DFT results

[HSE06] amorphous silicon magnesium titanium oxynitride (Si0.49Mg0.43Ti0.08O1.084N0.324) (remark: a learned potential made the glass): calculated band gap including tail states = 3.729 eV
[r2SCAN] RuKO3 (space group R-3): ab-plane effective electron mass = 31 m_e, electron effective mass m_e* along the c direction = 12 m_e
[r2SCAN] Mg4LaCa (space group Imm2): EFG tensor eigenvalue V_zz for Ca = -1.75 ×10²¹ V/m², asymmetry parameter of the electric field gradient at Ca = 0.11, magnitude of the Ca quadrupole coupling constant = 1.73 MHz, highest Ca NQR frequency = 0.371 MHz, EFG tensor eigenvalue V_zz for La = 6.23 ×10²¹ V/m², asymmetry parameter of the electric field gradient at La = 0.05
[r2SCAN] SnS2 (space group Fd-3m): average on-site force constant of Sn = 176 N/m, average on-site force constant of S = 122 N/m
[r2SCAN] LiPtTeO6 (space group P-31c): magnetic ordering (Curie) temperature = 160 K, mean-field transition temperature T_MF = 216 K, Θ_CW = 216 K, spin-wave bandwidth = 165 meV
[r2SCAN+rVV10] HBr phase III (space group Cmc2_1): mean H Bader volume = 5.3 Å³, mean Br Bader volume = 37.7 Å³
[r2SCAN with HSE06 band edges] β-Ga2O3, P_i, under the most favorable growth conditions for the defect: formation energy E_f of the defect with charge +5 for a Fermi level at the top of the valence band = -9.49 eV, formation energy E_f of the defect with charge +3 for a Fermi level at the top of the valence band = -4.22 eV, formation energy E_f of the defect with charge +1 for a Fermi level at the top of the valence band = 2.03 eV, formation energy E_f of the defect with charge 0 for a Fermi level at the top of the valence band = 5.92 eV
[PET-OMAD-S (machine-learned potential)] Ga2CuTi (space group P4/mmm): lowest q = 0 optical phonon frequency ν_opt (minus sign if imaginary) = 121.1 cm⁻¹
[r2SCAN with spin–orbit coupling] Cr3C2 (space group Pnma): magnetic anisotropy constant K = 0.20 MJ/m³, magnetocrystalline anisotropy (MCA) = 0.019 meV per magnetic atom
[r2SCAN] La6Ge3S14 (space group P3): volume per atom = 24.0 Å³/atom
[r2SCAN] RhYP (space group P2_13): L* = 75, CIE a* = 1, CIE 1976 b* coordinate = -3, chroma in the CIE L*a*b* colour space = 3
[r2SCAN] Ti2In2N (space group R-3m): Ti RMS displacement per axis at 298 K = 0.066 Å, In RMS displacement per axis at 298 K = 0.088 Å, N RMS displacement per axis at 298 K = 0.069 Å
[r2SCAN] ZnAs (space group Pbca): G = 44 GPa, Young's modulus = 111 GPa
[Boltzmann equation in PET-MAD, on a structure that the potential relaxed and DFT didn't] CuBeSi3As5 (space group P1), temperature: 300: MLIP-BTE fraction of phonon thermal conductivity arising from intermode tunneling at 300 K = 0.33 %, MLIP-BTE ratio of four-phonon to total scattering for heat-conducting modes at T = 300 K = 8.0 %, Λ_50 at 300 K (phonon BTE, MLIP) = 343.9 nm, phonon thermal conductivity along a at 300 K from the BTE with MLIP force constants = 23.10 W m-1 K-1, lattice thermal conductivity κ_b at 300 K from BTE calculations with an ML potential = 22.83 W m-1 K-1, c-axis κ_lat at 300 K from Boltzmann transport with a machine-learned force field = 24.09 W m-1 K-1
[r2SCAN] cubic FeGe: volume per atom = 13.2 Å³/atom [observed: volume = 12.89 Å³/atom (diffraction)]
[r2SCAN] Cs2Li3AlO4 (space group Ibam): distance to the convex hull = 0.0 meV per atom, cohesive energy = 4.30 eV per atom, mass density = 4.30 g/cm3
[r2SCAN] Ag2Pd5Zr (space group I4/mmm), (100) surface, 8.1-Å-thick slab: average nearest-neighbor distance = 2.728 Å, film thickness (nucleus to nucleus) = 6.251 Å, shortest nearest-neighbor distance = 2.657 Å
[PBE0] Al3Ir3ZrHf2Mg3 (space group Imm2): B_0 = 158 GPa
[r2SCAN+U] Cu3HoPb2Sr2O8 (space group P2_1/c): shortest Cu–O distance = 1.88 Å, shortest Pb–O distance = 2.16 Å, shortest Ho–O distance = 2.37 Å, shortest Sr–O distance = 2.65 Å
[r2SCAN+rVV10] BaSr2AsN (space group P4/mmm): L* = 62, CIE a* = 0.00, CIE 1976 b* coordinate = -1, chroma in the CIE L*a*b* colour space = 1
[r2SCAN] weberite-type TaY3O7 (space group C222_1), Vac_O⁰, 4b position, fractional coordinates (0, 0.43, 0.25), oxygen-rich conditions: unrelaxed defect formation energy = 6.63 eV, change in total magnetic moment = 0.0 μB
[r2SCAN] Ga3ZnY4 (space group Imm2): mass density = 5.49 g/cm3, decomposition energy (negative if stable) = 14 meV per atom, cohesive energy = 3.97 eV per atom, DOS at the Fermi level = 0.58 per eV per atom
[r2SCAN] Rh2NiY2Si3 (space group Amm2): mean Bader charge on yttrium atoms = 1.76 e, mean Bader charge on nickel atoms = -1.05 e, mean Bader charge on rhodium atoms = -1.07 e, mean Bader charge on silicon atoms = -0.11 e
[HSE06] C6H12O4 (space group P2/c): calculated direct band gap = 6.80 eV, calculated electronic band gap E_g with SOC included = 6.78 eV